Computed values

With PBEsol, we obtain for PbCdSSe [P3m1, no. 156] a volume of 27.5 Å³/atom.
Calculations on As3S4Cl [Pmn21] with r2SCAN yield a volume of 28.4 Å³/atom.
Calculations on Cd3HgTe4 [Pm] with PBEsol yield a volume of 34.3 Å³/atom.
With PBEsol, we obtain for ZrNbCGe [P-3m1, no. 164] a volume of 15.1 Å³/atom.
Calculations on RuGe2 [Pnnm] with optPBE-vdW yield a volume of 17.5 Å³/atom.
With MACE-MPA-0 (machine-learned potential), we obtain for CaSnP2O8 [C2/m, no. 12] a volume of 13.3 Å³/atom.
With r2SCAN+rVV10, we obtain for RbTl2NpCl8 [P2/m, no. 10] a volume of 30.9 Å³/atom.
Calculations on Au3Mg [I4/mmm, no. 139] with EAM (force field) yield a volume of 17.6 Å³/atom. Experiment gives Au3Mg (Cmcm) a volume of 16.92 Å³/atom (diffraction).
With r2SCAN, we obtain for Zr4Fe7Co [P-3m1, no. 164] a volume of 14.9 Å³/atom.
Calculations on NbW4CrN6 [P-6m2, no. 187] (spins ferromagnetic) with PBEsol yield a volume of 9.8 Å³/atom.
Calculations on Tl3AgTe2 [P21/c, no. 14] with r2SCAN+rVV10 yield a volume of 30.6 Å³/atom. Experiment gives it a volume of 30.15 Å³/atom (diffraction).
Calculations on Ba2(OH)2IBr [P3m1, no. 156] with r2SCAN yield a volume of 25.2 Å³/atom.
Calculations on MgZrAs2Se6 [C2/m] with r2SCAN+rVV10 yield a volume of 23.9 Å³/atom.
Calculations on VTe [P4/nmm] with r2SCAN+rVV10 yield a volume of 25.4 Å³/atom. In the lab, VTe (P63/mmc) shows a volume of 20.61 Å³/atom (diffraction).
Calculations on Th2Cu4GaSi3 [P-4m2] with r2SCAN yield a volume of 16.8 Å³/atom.
With r2SCAN, we obtain for Mn3RuRh12 [P4/mmm, no. 123] a volume of 13.7 Å³/atom.